Computed values

| Formula | Symmetry | Case | Functional | Result | measured |
|---|---|---|---|---|---|
| NaCaSb | F-43m, cubic | - | r2SCAN+rVV10 | density 3.11 g/cm³; energy above competing phases 21 meV/atom; cohesive energy 2.99 eV/atom | - |
| ThRuSi2 | Cmcm, orthorhombic | - | DFT (r2SCAN) | density 8.63 g/cm³; cohesive energy 6.20 eV/atom; states at Fermi level 0.65 per eV per atom | - |
| PbSn(BO3)2 | R-3, rhombohedral | - | hybrid DFT (HSE06) | computed band gap 4.91 eV | - |
| SiGe | P-6m2, hexagonal | - | PBE0 | computed smallest direct gap 1.837 eV | - |
| MgInAlO4 | R3m | - | PET-OMat-S (machine-learned potential) | bulk modulus 154 GPa | - |
| YCl3 | C2/m | sheet, 1 layer | DFT (LDA) | hole mass (harmonic mean over directions) 2.822 m_e | - |
| thallium oxychloride (TlOCl) | Pmmn, orthorhombic | - | r2SCAN+rVV10 | density-of-states mass of the electrons 0.28 mₑ; electron mass in the lightest direction 0.24 mₑ; electron mass in the heaviest direction 0.35 mₑ; electrons' distance to the next band at their edge 2.51 eV; density-of-states mass of the holes 7.12 mₑ; hole mass in the lightest direction 0.93 mₑ | - |
| cristobalite-type BAsO4 | I-4 | at 10 GPa | DFT (PBEsol) | lowest optical phonon at the zone centre (negative if imaginary) 243.6 cm⁻¹; mean lattice thermal conductivity at 300 K 31.47 W/(m K); lattice thermal conductivity across the c axis at 300 K 29.55 W/(m K); lattice thermal conductivity along the c axis at 300 K 35.30 W/(m K); mean lattice thermal conductivity at 300 K with a single isotope of each element 31.58 W/(m K) | - |
| CrTaN2 | P63/mmc | - | DFT (r2SCAN) | bulk modulus 310 GPa | - |
| Hf2In3CCl2 | P-3m1, trigonal | wavelength: 633, thickness: 10 | r2SCAN+rVV10 | least plasma energy over polarisations 0.33 eV; ratio of the second-greatest to the greatest of the three principal plasma energies 1; reflectance at 633 nm 75 %; plasmonic quality −ε1/ε2 at 633 nm 1.44; lightness L* 89; redness a* 0.00 | - |
| MgCoO2 | Fd-3m, cubic | - | r2SCAN+U | formation energy -2.13 eV per atom | - |
| zirconium tritelluride (ZrTe3) | P21/m, monoclinic | - | r2SCAN+D4 | volume 29.9 Å³ per atom | volume 28.95 Å³/atom (293 K, diffraction) |
| Cs2NaFe3O6 | C2 | - | DFT (r2SCAN) | computed band gap 2.58 eV | - |
| CsBrClF | P4mm | - | DFT (r2SCAN) | formation energy -1.57 eV per atom | - |
| AlB2-type niobium diboride | P6/mmm, hexagonal | pressure: 4 GPa | PET-OMAD-S (machine-learned potential) | elastic constant C44 230.4 GPa; Poisson's ratio (Hill average) 0.200; longitudinal speed of sound in a polycrystal 8.578 km/s; transverse speed of sound in a polycrystal 5.255 km/s; elastic Debye temperature 831.4 K | NbB2 (P6/mmm) at ambient pressure: Debye temperature 617 K (calorimetric, low-temperature heat capacity) |
| Mg2Pt5Zn3 | Pmmm, orthorhombic | - | DFT (PBEsol) | magnetic moment 0.00 μB per atom | - |